DFT results

| crystal | space group | case | functional | result | experiment |
|---|---|---|---|---|---|
| InAl2PAs2 | I-4m2, #119 | - | DFT-LDA | lowest zone-center optical phonon frequency (negative if imaginary) 64.66 1/cm | - |
| 2H-SiC | P63mc | at 3 GPa | DFT (PBEsol) | lowest zone-center optical phonon frequency (negative if imaginary) 251.4 1/cm; Tr(κL)/3 at 300 K 548.1 W m-1 K-1; in-plane (⊥ c) lattice thermal conductivity at 300 K 574.1 W m-1 K-1; κL along the c axis at 300 K 496.3 W m-1 K-1; directionally averaged lattice thermal conductivity at 300 K without isotope scattering 624.8 W m-1 K-1 | SiC (6H, P63mc) at ambient pressure: thermal conductivity = 273 W/(m K) (single crystal, along c, 300 K, semi-insulating); SiC (hexagonal (listed as wurtzite), P63mc) at ambient pressure: thermal conductivity = 4.9 W/(cm K); SiC (hexagonal α, P63mc) at ambient pressure: thermal conductivity = 490 W/(m K) (single crystal, in the basal plane, 298 K) |
| cubic LuH2 | - | - | DFT-LDA | lowest zone-center optical phonon frequency (negative if imaginary) 1024 1/cm | - |
| TaWMoRu | F-43m, #216 | - | DFT (PBEsol) | lowest zone-center optical phonon frequency (negative if imaginary) 121.9 1/cm | - |
| HfPd2Si2 | I4/mmm, #139 | - | DFT (PBEsol) | lowest zone-center optical phonon frequency (negative if imaginary) 54.01 1/cm | - |
| AgCuSb2 | P-3m1 | - | PET-OMat-S (machine-learned potential) | lowest zone-center optical phonon frequency (negative if imaginary) 67.57 1/cm | - |
| Zn2Pb | Fm-3m | - | DFT (PBEsol) | lowest zone-center optical phonon frequency (negative if imaginary) 97.63 1/cm | - |
| rorisite (CaFCl) | P4/nmm | at 6 GPa | DFT (PBEsol) | lowest zone-center optical phonon frequency (negative if imaginary) 160.7 1/cm; Tr(κL)/3 at 300 K 6.721 W m-1 K-1; in-plane (⊥ c) lattice thermal conductivity at 300 K 7.598 W m-1 K-1; κL along the c axis at 300 K 4.966 W m-1 K-1; directionally averaged lattice thermal conductivity at 300 K without isotope scattering 6.892 W m-1 K-1 | - |
| O3-type NaCoO2 | - | at 5 GPa | DFT (PBEsol) | lowest zone-center optical phonon frequency (negative if imaginary) 216.6 1/cm; Tr(κL)/3 at 300 K 42.48 W m-1 K-1; in-plane (⊥ c) lattice thermal conductivity at 300 K 55.43 W m-1 K-1; κL along the c axis at 300 K 16.58 W m-1 K-1; directionally averaged lattice thermal conductivity at 300 K without isotope scattering 42.51 W m-1 K-1 | NaCoO2 (R-3m) at ambient pressure: thermal conductivity = 37 W/(m K) (in the basal plane, 300 K) |
| HfCo6Ge3Si3 | P-6m2 | - | PET-OMat-S (machine-learned potential) | lowest zone-center optical phonon frequency (negative if imaginary) -83.49 1/cm | - |
| CdZn2SSe2 | I-4m2, #119 | same cell size and shape as MgZn2SSe2 | DFT (PBEsol) | lowest zone-center optical phonon frequency (negative if imaginary) 46.05 1/cm | - |
| InAlN2 | P3m1, #156 | - | DFT (PBE) | lowest zone-center optical phonon frequency (negative if imaginary) 144.4 1/cm | - |
| CdZn3SeTe3 | P3m1 | at 4.5 GPa | MACE-MPA-0 (machine-learned potential) | lowest zone-center optical phonon frequency (negative if imaginary) 19.88 1/cm | - |
| Ga2BP3 | P3m1 | - | DFT (PBE) | lowest zone-center optical phonon frequency (negative if imaginary) 73.63 1/cm | - |
| hexagonal WC | P-6m2 | - | SevenNet-0 (machine-learned potential) | lowest zone-center optical phonon frequency (negative if imaginary) 402.2 1/cm | - |
| CsAu3Te2 | P-3m1, #164 | - | DFT (PBEsol) | lowest zone-center optical phonon frequency (negative if imaginary) 10.62 1/cm; average high-frequency dielectric constant 7.526; static refractive index n(0) averaged over directions 2.743 | - |